Calculated properties

FeCuAl₂ in P4/mmm, No. 123 by DFT (r2SCAN) => bulk modulus B_0 136 GPa
TiNbCAs in P6₃mc, No. 186 by DFT (r2SCAN) => bulk modulus B_0 199 GPa
Mg₅Rh in C2/m, No. 12 by DFT (r2SCAN) => bulk modulus B_0 50 GPa
molybdenum diphosphide in Pnma, No. 62 by DFT (r2SCAN) => bulk modulus B_0 103 GPa [observed: MoP2 (Cmc21): bulk modulus = 238 GPa (equation-of-state fit to compression data)]
gamma-magnesium hydride in Pbcn, No. 60 by DFT (r2SCAN) => bulk modulus B_0 51 GPa [observed: bulk modulus = 44 GPa (295 K)]
Ba₃Ge₂P₄ in C2/c, No. 15 by r2SCAN+rVV10 => bulk modulus B_0 45 GPa
CuInSiSe4 in I-4 by DFT (PBEsol) => bulk modulus B_0 38 GPa
Li₂CuFeO₄ in I-4m2, No. 119 by r2SCAN+U => bulk modulus B_0 141 GPa
CdBeTe₂ in I-42d, No. 122 by r2SCAN+rVV10 => bulk modulus B_0 51 GPa
ZrNi₆Ga₆ in Immm, No. 71 by DFT (r2SCAN) => bulk modulus B_0 162 GPa
MoOs₂Ir₂ in R-3m, No. 166 by DFT (LDA) => bulk modulus B_0 391 GPa
Sr₃In₄Bi₄ in Immm, No. 71 by r2SCAN+rVV10 => bulk modulus B_0 37 GPa
ordered Zn₀.₅Cd₀.₅Al₁.₅Ga₀.₅O₄ in P-1, No. 2 by MACE-MPA-0 (machine-learned potential) => bulk modulus B_0 183 GPa
Hf₂NbAlC₄ in Pmmm, No. 47 by DFT (PBEsol) => bulk modulus B_0 248 GPa
Y₈AsP₃Te₄ in R-3m, No. 166 by r2SCAN+rVV10 => bulk modulus B_0 78 GPa
Mg₄Co₇P₆ in Im-3m, No. 229 by DFT (r2SCAN) => bulk modulus B_0 163 GPa
Sr₂Ir₂CuSi₃ in Amm2, No. 38 by DFT (r2SCAN) => bulk modulus B_0 111 GPa
La₆ScSe₈ in Fm-3m, No. 225 by r2SCAN+rVV10 => bulk modulus B_0 67 GPa
ordered Al₀.₅Ga₁.₅Se₂Te₀.₅S₀.₅ in Pm, No. 6 by PET-OMat-S+D3(BJ) (machine-learned potential) => bulk modulus B_0 28 GPa
CsAsOF₂ in P2₁2₁2₁, No. 19 by DFT (r2SCAN) => bulk modulus B_0 21 GPa
ordered CdTe₀.₅S₀.₅ in I-42d, No. 122 by r2SCAN+rVV10 => bulk modulus B_0 52 GPa
Ca₂Ag₆In in P-3m1, No. 164 by DFT (r2SCAN) => bulk modulus B_0 66 GPa
Tb2MnGa6 in Fm-3m by DFT (r2SCAN) => bulk modulus B_0 84 GPa
Cu2Mg7S8 in P-3m1 by DFT (PBEsol) => bulk modulus B_0 82 GPa